{"compound": "CdPbF₆", "space_group": "R-3", "system": "(0001) plane strained biaxially by +3%, remaining dimensions unchanged", "method": "OFR2", "computed E_gap [eV]": 2.41}
{"compound": "ErZnAsO", "space_group": "P4/nmm", "method": "r²SCAN", "average self-force constant of Er [N/m]": 191, "average self-force constant of Zn [N/m]": 86, "average self-force constant of As [N/m]": 118, "average self-force constant of O [N/m]": 189}
{"compound": "Sr₆Sc₂Al₄O₁₅", "space_group": "C2", "system": "Zr substituting for Sc (Zr(Sc))", "method": "r²SCAN with HSE06 band edges", "no. of unpaired e⁻ (charge +1)": 0.00, "no. of unpaired e⁻ (charge 0)": 1, "no. of unpaired e⁻ (charge -1)": 0.00}
{"compound": "ZrRhZnIn", "space_group": "F-43m", "method": "r²SCAN", "position of the reflectivity dip [nm]": 410, "dip reflectivity R_dip [%]": 46}
{"compound": "LiPbF3", "space_group": "R3c", "method": "r²SCAN", "K/G": 1.62, "speed of sound (longitudinal) [km s⁻¹]": 3.23, "sound velocity v_T (shear mode) [km s⁻¹]": 1.88, "average speed of sound [km s⁻¹]": 2.09, "Debye temperature [K]": 269, "minimum lattice thermal conductivity [W m⁻¹ K⁻¹]": 0.73}
{"compound": "B8 barium oxide", "method": "BEEF-vdW", "bulk modulus B [GPa]": 65, "experiment": "BaO (Fm-3m): bulk modulus 74.06 GPa (298 K, isothermal)"}
{"compound": "Na2C2O4", "space_group": "P21/c", "method": "HSE", "electronic part of the relative permittivity (ε_el)": 2.23, "refractive index": 1.49, "refractive index anisotropy (Δn)": 0.170, "optical reflectivity at photon energies below E_g": 0.039, "electronic polarizability α_e [Å³ per formula unit]": 6.47, "experiment": "refractive index 1.524 (at 589 nm, middle principal value)"}
{"compound": "cadmium oxide (CdO)", "space_group": "I4/mcm", "system": "(100) slab, thickness t = 7.6 Å", "method": "N12-SX", "remark": "doubtful: it includes the strain energy of another functional's geometry", "surface energy per unit area [J/m^2]": 0.51, "experiment": "CdO (Fm-3m): mean surface energy 0.5 J/m² (rough surface enthalpy from heat of dissolution of powder, heat of solution calorimetry)"}
{"compound": "monoclinic zirconia", "space_group": "P2₁/c", "system": "Ge substituting for Zr adjacent to Sr substituting for Zr (Ge(Zr)–Sr(Zr))", "method": "HSE", "remark": "the host may rearrange around Ge_Zr–Sr_Zr(0)", "metastable trap level E_t − E_v (0/-) [eV]": 1.71, "metastable trap depth E_c − E_t (0/-) [eV]": 3.50}
{"compound": "K₂LiCdBr₅", "space_group": "Cmc2₁", "method": "r²SCAN+rVV10", "electron density-of-states effective mass [m_0]": 0.42, "N_c at 300 K [cm⁻³]": 6.8e+18, "energy difference between the first and second conduction bands [eV]": 0.48, "effective mass of a hole (m*_h) [m_0]": 3.9, "hole DOS mass m_dh [m_0]": 5.8, "VB effective density of states at 300 K [cm⁻³]": 3.5e+20}
{"compound": "K₃Ca₂HgF₉", "space_group": "P-3m1", "method": "r²SCAN", "energy above the hull (EAH) [meV per atom]": 49, "cohesion energy [eV/atom]": 4.17, "density [g/cc]": 3.57, "spin-orbit-corrected formation energy per atom [eV/atom]": -3.160}
{"compound": "beta-thallium", "method": "r²SCAN", "bulk modulus B [GPa]": 32, "experiment": "Tl (hcp, P63/mmc): bulk modulus 35.9 GPa"}
{"compound": "barium hexafluoroiridate(IV) (BaIrF₆)", "space_group": "R-3", "method": "r²SCAN", "remark": "without LO-TO splitting", "top zone-centre optical mode [1/cm]": 612}
{"compound": "C₁₆H₂₀Cl₂NiO₁₀", "space_group": "P-1", "method": "r²SCAN+rVV10", "magnitude of e²qQ/h at the Cl site [MHz]": 70.0, "highest zero-field quadrupole resonance frequency of the Cl nuclei [MHz]": 35.0}
{"compound": "MnRh₃Zn₄", "space_group": "P4/mmm", "method": "r²SCAN", "magnetic moment per atom [Bohr magnetons per atom]": 0.50}
{"compound": "Co₄Ni₇Cu", "space_group": "P-3m1", "method": "r²SCAN", "formation energy from the elements [eV/atom]": 0.01}
{"compound": "MgTi₄Rh₅ (110)", "space_group": "P4/mmm", "system": "thickness t = 4.4 Å", "method": "r²SCAN", "workfunction [eV]": 4.24}
{"compound": "BiCoFeO₅", "space_group": "Pbam", "method": "r²SCAN+U", "C11 [GPa]": 190, "C12 [GPa]": 122, "C13 [GPa]": 104, "C22 [GPa]": 335, "C23 [GPa]": 131, "C33 [GPa]": 304}
{"compound": "Ba₀.₆₂₅Sr₀.₃₇₅Cu₂O₂", "space_group": "I4₁/amd", "system": "random mixed crystal", "method": "HSE", "computed E_g (with SOC) [eV]": 2.75}
{"compound": "α-gallium fluoride", "method": "r²SCAN", "density [g/cc]": 4.56, "cohesion energy [eV/atom]": 4.27, "experiment": "density 4.47 g/cm³ (rhombohedral), cohesive energy 4.35 eV per atom (heats of formation)"}
{"compound": "indium monofluoride (InF)", "space_group": "P4/nmm", "method": "r²SCAN with spin–orbit coupling", "remark": "The undoped crystal's own electrons and holes change the coefficient by 10 μV/K or more up to 10²¹ per cm³ at 300 K, up to 10²¹ at 600 K and up to 10²¹ at 900 K, and the second set's often at heavier doping and lower temperature too. Those values, of which some even have their sign reversed, hang on the overlap, and on giving electrons and holes the same relaxation time. r2SCAN can close a real gap. HSE06 gives these bands no gap", "thermopower of the undoped material at 300 K assuming DOS-proportional scattering [μV/K]": -6, "thermopower of the undoped material at 600 K assuming DOS-proportional scattering [μV/K]": -12, "thermopower of the undoped material at 900 K assuming DOS-proportional scattering [μV/K]": -17}
{"compound": "MgAg₂Al", "space_group": "P4/mmm", "method": "r²SCAN", "interband part of Im ε(ω) at a photon energy of 3 eV": 12, "interband part of Im ε(ω) at a photon energy of 5 eV": 2.2}
{"compound": "CuAg₂Zn₅", "space_group": "I4/mmm", "method": "r²SCAN", "unscreened Drude ħω_p [eV]": 8.73, "smallest principal Drude plasma energy ħω_p [eV]": 8.54, "ħω of the lowest plasmon [eV]": 10.87, "Q_LSP (−ε′/ε″) at 633 nm": 0.89, "solar absorptivity of the opaque material [%]": 22, "luminous transmittance T_lum for a 10 nm thin film [%]": 24}
{"compound": "interface between HfNi₂Ga and N-terminated diamond(100)", "method": "r²SCAN with HSE06 band edges", "remark": "this method failed its lab check", "n-type SBH [eV]": 4.03, "p-type SBH [eV]": 1.27}